{"formula": "CrMo3", "sg": "Fm-3m", "xc": "PBEsol", "bulk modulus [GPa]": 276}
{"formula": "LaNi4B4", "sg": "P42/n, no. 86", "xc": "PBE", "bulk modulus [GPa]": 182}
{"formula": "PaB2P2N7", "sg": "Pmn21, no. 31", "xc": "r2SCAN", "bulk modulus [GPa]": 100}
{"formula": "AcThPSe3", "sg": "P21/m, no. 11", "xc": "r2SCAN+rVV10", "bulk modulus [GPa]": 80}
{"formula": "titanium carbide", "sg": "Fm-3m, no. 225", "case": "lattice fixed to that of ZrC", "xc": "r2SCAN", "bulk modulus [GPa]": 75, "experiment": "unstrained TiC (rock-salt, Fm-3m): bulk modulus 242 GPa"}
{"formula": "Nb4B3C2", "sg": "Cmcm, no. 63", "xc": "PBE", "bulk modulus [GPa]": 284}
{"formula": "BeZnS2", "sg": "P3m1, no. 156", "case": "(0001) in-plane biaxial strain of -1.5%", "xc": "PBEsol", "bulk modulus [GPa]": 93}
{"formula": "cubic rubidium telluride", "xc": "PET-OMAD-S (machine-learned potential)", "bulk modulus [GPa]": 12}
{"formula": "ScZrTi2As2", "sg": "I4mm, no. 107", "xc": "r2SCAN", "bulk modulus [GPa]": 130}
{"formula": "bismuth oxide", "sg": "P21/m, no. 11", "xc": "r2SCAN+rVV10", "bulk modulus [GPa]": 54, "experiment": "Bi2O3 (alpha, monoclinic, P21/c): bulk modulus 85.4 GPa (powder, 300 K, high-pressure synchrotron XRD)"}
{"formula": "Sc3Ni3AlSi2", "sg": "P-62m", "xc": "r2SCAN", "bulk modulus [GPa]": 131}
{"formula": "Ta2VWN6", "sg": "Pmm2, no. 25", "xc": "r2SCAN", "bulk modulus [GPa]": 331}
{"formula": "hcp cadmium", "sg": "P63/mmc, no. 194", "xc": "PBEsol", "bulk modulus [GPa]": 59, "experiment": "bulk modulus 46.7 GPa (298 K, isothermal)"}
{"formula": "ZnAl2O4 spinel", "sg": "Fd-3m", "xc": "rigid-ion Morse (force field)", "bulk modulus [GPa]": 227, "experiment": "bulk modulus 201.7 GPa"}
{"formula": "antifluorite potassium selenide", "xc": "r2SCAN", "bulk modulus [GPa]": 18}
{"formula": "Li2ZnGe", "sg": "F-43m", "xc": "PBEsol", "bulk modulus [GPa]": 55}